La8RhPt5 in I-4; DFT-r2SCAN; Fermi-level DOS projected onto La 5d orbitals (per eV per La atom) 1.24; Fermi-level DOS projected onto La 4f orbitals (per eV per La atom) 0.16; Fermi-level DOS projected onto Rh 4d orbitals (per eV per Rh atom) 0.25; Fermi-level DOS projected onto Pt 5d orbitals (per eV per Pt atom) 0.17
AlGaN (81.25% Al)/AlGaN (18.75% Al) interface, (0001) orientation, at the in-plane lattice constant of AlN; HSE06 + spin-orbit coupling; ΔE_c (Al0.1875Ga0.8125N relative to Al0.8125Ga0.1875N) -0.840 eV; theoretical bandgap of Al0.8125Ga0.1875N 5.18 eV; theoretical bandgap of Al0.1875Ga0.8125N 3.69 eV
AuZrPO5 in C2/c; MACE-MPA-0 (machine-learned potential); formation enthalpy -2.30 eV/atom
ordered Sc0.5Al0.5N in Pmc21, antisite aluminum on the scandium sublattice; r2SCAN with HSE06 band edges (remark: Its formation energy is below zero at every Fermi level, so either the crystal takes up this defect in bulk, or a competing phase that would limit it isn't listed); number of unpaired electrons (q = +1) 1; number of unpaired electrons (q = 0) 0.00
Ca2MnPtO6 in C2/m; DFT-HSE06; theoretical direct band gap 1.61 eV; theoretical band gap in the presence of spin-orbit coupling 1.51 eV
Ga5P3Te3 in Pmm2, at 300 K; r2SCAN+rVV10; third-order anharmonic force in classically sampled thermal configurations as a percent of the harmonic force 16; 4ph percentage of the scattering rate of heat-carrying modes 13; Wigner coherence term as a percentage of total κ_L 1
ordered Hg0.25Zn0.75Se0.25Te0.75 in Amm2, indium dopant on a zinc site (next to 1 Se and 3 Te), sublattice concentration 1/12; r2SCAN+D3(BJ)-ATM; energy of substitution 0.97 eV
P63/mmc Hf(0001) on P213 RhSi(100), fit 4; r2SCAN+rVV10; interfacial work of separation 3.98 J m-2; closest atomic contact across the interface 2.49 Å; contact potential across the interface -0.0818 eV
Ba3Ag8Zn3 in Immm; DFT-r2SCAN; average Bader volume per Ba atom 26.8 Å3; average Bader volume per Ag atom 24.3 Å3; average Bader volume per Zn atom 19.2 Å3
HfZrMo2Si2 in I4mm; DFT-PBEsol; lowest Γ-point phonon frequency excluding acoustic modes (imaginary reported as negative) 115.4 1/cm
NH4ZrF5·H2O in P21/c; r2SCAN+rVV10; energy above the ground-state hull 0.0 meV/atom; E_coh per atom 4.42 eV/atom; mass per unit volume 2.86 g cm⁻³
Ca5GeSi2 in I4/mcm; DFT-PBEsol; formation enthalpy -0.58 eV/atom
K2GeSe3 in P-1, aluminum dopant on a germanium site; r2SCAN+rVV10 with HSE06 band edges (remark: further charges may be stable); number of unpaired electrons (q = 0) 1; number of unpaired electrons (q = -1) 0.00
V3O4F2 in P-1; r2SCAN+U; mean atomic volume 10.6 A^3/atom
ordered In0.6Ga0.2Al0.2As in Cm; DFT-r2SCAN; mean bond length between the As site and its 4 nearest neighbours 2.570 Å
Y6Cu2In in Immm; DFT-r2SCAN; work of adhesion to MgO(001) (r2SCAN) 0.68 J m-2
FeGeP6 in C2/m; DFT-r2SCAN (remark: metallic, and in good metals electrons carry most of the heat); B/G ratio 1.29; longitudinal wave speed c_L 7.64 km s⁻¹; shear wave velocity 4.72 km s⁻¹; average acoustic velocity 5.20 km s⁻¹; Θ_D 614 K; κ_min 1.5 W/(m·K)
Cr5Co7Ga4 in P-43m, double counting: fixed, kelvin: 600; PBEsol+DMFT at 600 K with a fixed double counting, paramagnetic; PM-state E_gap (DMFT) 0.0 eV; mass renormalisation factor within DMFT 2.90; coefficient of the T-linear electronic heat capacity per formula unit in DMFT 300.6 mJ/(mol K²); long-time local moment from DMFT 1.90 μ_B; DMFT instantaneous local magnetic moment 2.69 μ_B
ScAl3 in P63/mmc; DFT-r2SCAN; ħω_max 45 meV
La4RuIr2 in C2/m; DFT-r2SCAN; unscreened plasma energy of the conduction electrons 2.86 eV; minimum Drude plasma frequency over polarization directions 2.47 eV; energy of the lowest plasmon mode 12.27 eV; α_s (opaque sample) 46 %; T_vis of a 10 nm film 21 %; spectral extent of optical hyperbolicity 0.00 eV
CuAl2(110) on a NiF2(101) substrate; r2SCAN+rVV10 with HSE06 band edges (remark: this method failed a lab check: a barrier's change between two metals on one substrate); n-type barrier height 2.47 eV; p-type barrier height 3.52 eV
Ni4Pt in Imma; DFT-r2SCAN; bulk resistivity times mean free path along the axis where the product is largest 11.2 ×10⁻¹⁶ Ω m²; transport spin polarisation 48 %
Mg8Rh2Ir in C2/m; DFT-r2SCAN; λ_dip (reflectance) 420 nm; reflectance at the dip 49 %
ZrIrPtAu in Pmmm; DFT-HSE06 (remark: without LO-TO splitting); maximum zone-center phonon frequency (no LO-TO splitting) 186 1/cm
NaCaHgBi in F-43m; r2SCAN+rVV10; nearest-neighbour bond length d(Ca–Hg) 3.29 Å; nearest-neighbour bond length d(Na–Bi) 3.29 Å; nearest-neighbour bond length d(Na–Hg) 3.29 Å
Y4Au3Al in Pmm2; DFT-r2SCAN; CIELAB lightness L* 80; CIELAB a* (+ red, − green) -1; b* (CIELAB color) 12; metric chroma C*_ab 12
marcasite FeTe2; r2SCAN + spin-orbit coupling (remark: The undoped crystal's own electrons and holes change the coefficient by 10 μV/K or more up to 10¹⁹ per cm³ at 600 K and up to 10²⁰ at 900 K, and the second set's often at heavier doping and lower temperature too. Those values hang on the gap, and on giving electrons and holes the same relaxation time. r2SCAN usually makes a gap too narrow); σ_a/τ (undoped, 300 K) 0.00098 ×10¹⁸ per Ω m s; σ_a/τ (undoped, 600 K) 0.15 ×10¹⁸ per Ω m s; σ_a/τ (undoped, 900 K) 1.1 ×10¹⁸ per Ω m s; intrinsic σ/τ along b at room temperature 0.00070 ×10¹⁸ per Ω m s; intrinsic σ/τ along b at 600 K 0.12 ×10¹⁸ per Ω m s; intrinsic σ/τ along b at 900 K 0.87 ×10¹⁸ per Ω m s
BeAg2I3Br in Cm; DFT-r2SCAN (remark: doubtful); hole effective mass (harmonic mean over directions) 0.735 mₑ
PdInTe4 in C2/m; r2SCAN+rVV10; DOS(E_F) (with SOC) 0.45 per eV per atom
TiCu2Al in P4/mmm; DFT-r2SCAN; mean atomic volume 13.7 A^3/atom; vs lab value: TiCu2Al (Fm-3m): volume 13.66 Å³/atom (diffraction)
BaSnO3 in R-3, P = 15 GPa; DFT-r2SCAN; mean atomic volume 14.3 A^3/atom; vs lab value: BaSnO3 (Pm-3m) at ambient pressure: volume 13.87 Å³/atom (diffraction)
Mg2Ta2VO8 in C2/c; r2SCAN+U; energy above the ground-state hull 12 meV/atom; mass per unit volume 6.70 g cm⁻³; formation energy per atom including spin-orbit coupling -3.039 eV/atom